Computed values

compound  space group  case  method  remark  calculated band gap [eV]  expt.
BiBO3  #182  -  DFT-HSE06  -  3.82  -
KNdSiS4  #4  -  DFT-HSE06  4f levels left out  3.65  -
BaAuP  P213  -  r2SCAN+rVV10  -  0.75  -
cubic BaF2  Fm-3m  -  DFT (LDA)  -  6.71  band gap = 11.0 eV (cubic fluorite)
CNCl  #59  -  r2SCAN+D4  -  6.22  -
Ca2YTaO6  #14  -  DFT-r2SCAN  -  4.60  -
CsAgCoF6  C2/c  -  r2SCANh  -  2.27  -
MoSe2  -  nanosheet  DFT (LDA)  -  1.56  -
Ta2O3Cl4  #62  -  DD-r2SCANH with spin-orbit coupling  -  5.35  -
zinc-blende SiC  -  +2% uniaxial strain along [110]  GW (G0W0 from PBE)  -  2.02  unstrained SiC (3C, F-43m): band gap = 2.3 eV (indirect)
KBi2O4  R32  -  DFT-HSE06  -  2.09  -
cubic K2SiF6  -  -  GLLB-SC  -  13.57  optical gap = 9.6 eV (powder, 7.3 K, exciton peak in synchrotron VUV luminescence excitation spectrum)
K2Pd3S4  Fddd  -  DFT-HSE06  -  2.20  -
Fr2NbOF5  #107  -  DFT-HSE06  -  6.22  -
Tl2PbSb2Te5  R3m  -  DFT-HSE06  -  0.41  -
α-NaOH  Cmcm  -  evGW0  -  7.27  -